{"formula": "delafossite AgCrO2", "sg": "R-3m", "case": "at 600 K", "xc": "r2SCAN+U", "phonon thermal conductivity [W/(m·K)]": 22, "k_L (no isotope scattering) [W/(m·K)]": 22, "lattice thermal conductivity of a polycrystal with 100 nm grains [W/(m·K)]": 16, "lattice thermal diffusivity [mm²/s]": 6.8, "C_V per unit volume [MJ/(m³ K)]": 3.20, "anharmonic phonon line width in % of frequency (heat-capacity-weighted average)": 1.6}
{"formula": "Ag4HgSi2S7", "sg": "Cc", "xc": "r2SCAN", "volume [Å³ per atom]": 21.8}
{"formula": "Bi4Te5S", "sg": "R-3m", "case": "temperature: 600, bands: hse06, carriers: holes, doping: 19", "xc": "perturbation theory (r2SCAN)", "ε_∞ (AMSET input)": 20.6}
{"formula": "NpO2Cl2", "sg": "Pnma, #62", "xc": "HSE06", "calculated min. direct gap [eV]": 2.70}
{"formula": "RbCd2Zn2As3", "sg": "P-4m2", "xc": "PBEsol", "remark": "doubtful: the gap is so narrow that the bands may be inverted", "directional harmonic mean hole mass ⟨1/m_h*⟩⁻¹ [m_e]": 0.440}
{"formula": "β-Si3N4", "xc": "HSE06", "calculated min. direct gap [eV]": 6.03, "ρ_calc [g/cm^3]": 3.21, "energy relative to competing phases [meV atom⁻¹]": -511, "observed": "density = 3.2 g/cm³ (ceramic, hot-pressed, >95% Si3N4); Si3N4 (cubic spinel, Fd-3m): band gap = 4.8 eV (powder, soft X-ray absorption and emission spectroscopy)"}
{"formula": "Mo2Co2Ni3Si8", "sg": "R3m, #160", "xc": "r2SCAN", "lattice parameter along the a axis [angstrom]": 3.771, "cell parameter along the c axis [angstrom]": 48.82}
{"formula": "C24H24O2S6", "sg": "P-1, #2", "xc": "r2SCAN+rVV10", "electric field gradient (EFG) V_zz at oxygen nuclei [×10²¹ V/m²]": -14.5, "EFG asymmetry parameter η at the O site": 0.03, "abs(C_Q) for O [MHz]": 8.99, "highest O NQR frequency [MHz]": 2.70}
{"formula": "V2Pd6Pt", "sg": "C2/m, #12", "xc": "r2SCAN", "NN Pd–Pd separation [angstrom]": 2.65, "distance between the nearest vanadium and palladium atoms [angstrom]": 2.68, "distance between the nearest vanadium and platinum atoms [angstrom]": 2.71}
{"formula": "Li2MgBr4", "sg": "Cmmm, #65", "case": "Br_i", "xc": "r2SCAN with HSE06 band edges", "emission linewidth at room temperature for hole capture by the -1 charge state [eV]": 0.69}
{"formula": "MnCu6Au2", "sg": "C2/m", "xc": "r2SCAN", "formation energy from the elements [eV per atom]": -0.06}
{"formula": "Sc(HCO2)3", "sg": "R-3c, #167", "xc": "r2SCAN+rVV10 and r2SCAN", "electron–LO-phonon coupling constant α_e": 4.42, "E_b (electron polaron) [meV]": 315, "hole Fröhlich coupling constant": 4.67, "binding energy of the hole polaron [meV]": 354, "effective longitudinal optical phonon frequency [meV]": 71}
{"formula": "LaPd6Si4", "sg": "P-6m2, #187", "xc": "r2SCAN", "superconducting gap parameter Δ [meV]": 0.022, "superconducting London penetration depth [nm]": 63, "SC coherence length (ξ) [nm]": 3200, "phonon-enhanced Sommerfeld coefficient [mJ/(K² mol of formula units)]": 13, "density of states at the Fermi level for both spins [per eV per atom]": 0.38, "ω_p [eV]": 3.7}
{"formula": "InZr5S8", "sg": "Cm, #8", "xc": "r2SCAN", "ρλ along the worst axis [×10⁻¹⁶ Ω m²]": 104}
{"formula": "Ga5As2Sb3", "sg": "R3m, #160", "xc": "PBEsol", "remark": "without LO-TO splitting", "highest Γ-point phonon frequency [1/cm]": 251}
{"formula": "Ca2Au6Al3", "sg": "R-3c, #167", "xc": "r2SCAN", "electronic DOS at the Fermi energy [per eV per atom]": 0.36}
{"formula": "BaIn2P2", "sg": "P2_1/m, #11", "xc": "HSE06 + spin-orbit coupling", "carrier concentration n = p in the undoped material at 600 K [cm⁻³]": 3.7e+15, "carrier concentration n = p in the undoped material at 900 K [cm⁻³]": 1.6e+17}
{"formula": "InGeTe3", "sg": "R-3, #148", "case": "free holes", "xc": "HSE06 + spin-orbit coupling", "Seebeck coefficient (1e+18 cm⁻³ doping, 600 K) [μV/K]": 560, "Seebeck coefficient (1e+19 cm⁻³ doping, 600 K) [μV/K]": 366, "Seebeck coefficient (1e+20 cm⁻³ doping, 600 K) [μV/K]": 198, "Seebeck coefficient (1e+21 cm⁻³ doping, 600 K) [μV/K]": 83}
{"formula": "KNaMoBr6", "sg": "P-31c, #163", "xc": "r2SCAN+U+rVV10", "effective density of states at the valence band edge at room temperature [cm⁻³]": 1.4e+20, "E(VB) − E(VB−1) in the spin channel of the valence-band maximum [eV]": 0.00, "E_VBM − E_VBM(opposite spin) [eV]": 0.31}
{"formula": "Li4BiGaO6", "sg": "C2, #5", "xc": "r2SCAN", "n(Ga 4p) per atom summed over filled states": 0.7, "mean energy of the filled gallium 4p states measured from the valence band edge [eV]": -3.00, "n(O 2p) per atom summed over filled states": 5.1, "mean energy of the filled oxygen 2p states measured from the valence band edge [eV]": -1.61}
{"formula": "TiW3Si8", "sg": "Pmmm", "xc": "PBEsol", "lowest optical phonon frequency at Γ (imaginary shown as negative) [1/cm]": 146.4, "total EPC strength λ": 0.210, "electronic mean free path at room temperature [nm]": 13.05}
{"formula": "DyAuPb", "sg": "F-43m", "xc": "r2SCAN", "remark": "metallic, and in good metals electrons carry most of the heat", "Pugh's ratio B/G": 2.07, "longitudinal elastic wave velocity (v_l) [km s⁻¹]": 3.34, "shear wave velocity [km s⁻¹]": 1.81, "average sound velocity [km s⁻¹]": 2.02, "θ_Debye [K]": 204, "minimum phonon thermal conductivity [W/(m·K)]": 0.44}
{"formula": "Sc3Co2Si3", "sg": "Cmcm, #63", "xc": "r2SCAN", "α_V/3 at room temperature [10⁻⁶/K]": 8.7, "mean coefficient of linear thermal expansion from 300 to 1000 K [10⁻⁶/K]": 9.4, "direction-averaged linear thermal expansivity at room temperature from a full quasi-harmonic calculation [10⁻⁶/K]": 9.0, "electronic part of the thermal expansion [10⁻⁶/K]": -0.1, "average Gruneisen parameter at room temperature": 1.35, "thermal pressure coefficient at room temperature [MPa/K]": 3.2}
{"formula": "Zr10In3Sb3", "sg": "P-62m, #189", "xc": "r2SCAN", "NN Zr–Zr separation [angstrom]": 2.88, "distance between the nearest zirconium and indium atoms [angstrom]": 2.92, "distance between the nearest zirconium and antimony atoms [angstrom]": 2.92}
{"formula": "Ni2PdF6", "sg": "P4_2/mnm, #136", "case": "300 K", "xc": "r2SCAN+U", "phonon thermal conductivity [W/(m·K)]": 8.9, "k_L (no isotope scattering) [W/(m·K)]": 9.1, "lattice thermal conductivity of a polycrystal with 100 nm grains [W/(m·K)]": 6.4, "lattice thermal diffusivity [mm²/s]": 3.1, "C_V per unit volume [MJ/(m³ K)]": 2.92, "anharmonic phonon line width in % of frequency (heat-capacity-weighted average)": 1.6}
{"formula": "Cu2MgSnSe4", "sg": "P-42m", "case": "at 300 K", "xc": "r2SCAN", "cubic anharmonic force as a percentage of the harmonic force at classical thermal displacements": 24, "four-phonon scattering as a percentage of all scattering of heat-carrying phonons": 17, "percentage contribution of tunneling to thermal conductivity": 2}
{"formula": "YbSc3(BO3)4", "sg": "P-1, #2", "xc": "r2SCAN", "opposite-spin valence band edge below the VBM [eV]": 0.30, "energy of the other spin channel's band edge above the conduction band minimum [eV]": 3.52}
{"formula": "BeWO(PO4)2", "sg": "P2/c, #13", "xc": "r2SCAN", "bulk modulus B_0 [GPa]": 40}
{"formula": "Pt3Cu4", "sg": "R3m, #160", "xc": "r2SCAN", "volume [Å³ per atom]": 13.4}
{"formula": "HgCdSeS", "sg": "R3m, #160", "case": "free holes", "xc": "r2SCAN + spin-orbit coupling", "remark": "The undoped crystal's own electrons and holes change the coefficient by 10 μV/K or more up to 10¹⁸ per cm³ at 300 K, up to 10¹⁹ at 600 K and up to 10²⁰ at 900 K, and the second set's often at heavier doping and lower temperature too. Those values, of which some even have their sign reversed, hang on the gap, and on giving electrons and holes the same relaxation time. r2SCAN usually makes a gap too narrow. HSE06 gives these bands a gap of 0.58 eV", "(S²σ/τ)_max at room temperature subject to abs(S) ≥ 100 μV/K [×10¹⁰ W/(m K² s)]": 6.6}
{"formula": "Ge(SeO3)2", "sg": "P2_1/c, #14", "xc": "r2SCAN", "shear modulus of elasticity [GPa]": 29, "modulus of elasticity [GPa]": 72}
{"formula": "LaBi2Sb2", "sg": "Cmcm, #63", "xc": "r2SCAN+rVV10", "electronic DOS at the Fermi energy [per eV per atom]": 0.37}